Calculated properties

rVV10 run on Heusler AlMn2V finished: spin moment of Mn = 1.32 μB, spin moment of V = 0.65 μB; vs measured: ordered moment 1.5 μB (for Mn, give or take 0.3, by neutron diffraction), ordered moment 0.9 μB (for V, by neutron diffraction)